cubic ScAuIn [F-43m] by PET-OMAD-S (machine-learned potential) -> lowest optical phonon at the zone centre (negative if imaginary) 134.7 cm⁻¹, mean linear thermal expansion coefficient at 300 K 13.77 10⁻⁶/K, mean Grüneisen parameter at 300 K 2.056, heat capacity at constant pressure at 300 K 74.01 J/(mol K), entropy at 298.15 K 118.41 J/(mol K)
rhombohedral La<sub>2</sub>PAs [R-3m] by PET-OMAD-S (machine-learned potential) -> lowest optical phonon at the zone centre (negative if imaginary) 78.66 cm⁻¹, mean linear thermal expansion coefficient at 300 K 6.788 10⁻⁶/K, mean Grüneisen parameter at 300 K 1.007, heat capacity at constant pressure at 300 K 97.36 J/(mol K), entropy at 298.15 K 167.44 J/(mol K)
TaPt [P4/nmm] by r2SCAN -> lowest optical phonon at the zone centre (negative if imaginary) 112.0 cm⁻¹, mean linear thermal expansion coefficient at 300 K 6.781 10⁻⁶/K, mean Grüneisen parameter at 300 K 2.088, heat capacity at constant pressure at 300 K 49.54 J/(mol K), entropy at 298.15 K 79.52 J/(mol K)
Cu3Au-type NbIr<sub>3</sub> by r2SCAN -> lowest optical phonon at the zone centre (negative if imaginary) 135.7 cm⁻¹, mean linear thermal expansion coefficient at 300 K 6.157 10⁻⁶/K, mean Grüneisen parameter at 300 K 2.348, heat capacity at constant pressure at 300 K 97.20 J/(mol K), entropy at 298.15 K 133.48 J/(mol K)
tetragonal Sr<sub>2</sub>TiNbO<sub>6</sub> [I4/m] by PBEsol -> lowest optical phonon at the zone centre (negative if imaginary) 23.51 cm⁻¹, mean linear thermal expansion coefficient at 300 K 9.451 10⁻⁶/K, thermal expansion coefficient across the c axis at 300 K 13.63 10⁻⁶/K, thermal expansion coefficient along the c axis at 300 K 1.101 10⁻⁶/K, mean Grüneisen parameter at 300 K 1.853, heat capacity at constant pressure at 300 K 205.8 J/(mol K)
Mg3BN3 [P4/mmm], at 5 GPa by PBEsol -> lowest optical phonon at the zone centre (negative if imaginary) 143.3 cm⁻¹, mean linear thermal expansion coefficient at 300 K 9.551 10⁻⁶/K, thermal expansion coefficient across the c axis at 300 K 10.88 10⁻⁶/K, thermal expansion coefficient along the c axis at 300 K 6.885 10⁻⁶/K, mean Grüneisen parameter at 300 K 1.412, heat capacity at constant pressure at 300 K 122.99 J/(mol K)
Ru2GaAl [P4/mmm] by r2SCAN -> lowest optical phonon at the zone centre (negative if imaginary) 147.2 cm⁻¹, mean linear thermal expansion coefficient at 300 K 8.624 10⁻⁶/K, mean Grüneisen parameter at 300 K 2.017, heat capacity at constant pressure at 300 K 94.80 J/(mol K), entropy at 298.15 K 114.32 J/(mol K)
SOD-MgO by PBEsol -> lowest optical phonon at the zone centre (negative if imaginary) 186.9 cm⁻¹, mean linear thermal expansion coefficient at 300 K 4.666 10⁻⁶/K, mean Grüneisen parameter at 300 K 0.666, heat capacity at constant pressure at 300 K 36.54 J/(mol K), entropy at 298.15 K 30.60 J/(mol K) [lab value: MgO (Fm-3m): linear thermal expansion coefficient = 13 10⁻⁶/K (mean up to 1000 C), Grüneisen parameter = 1.6, heat capacity = 37.4 J/(mol K) (300 K, handbook value), standard entropy = 6.4 cal/(mol K) (298 K, low-temperature heat capacity)]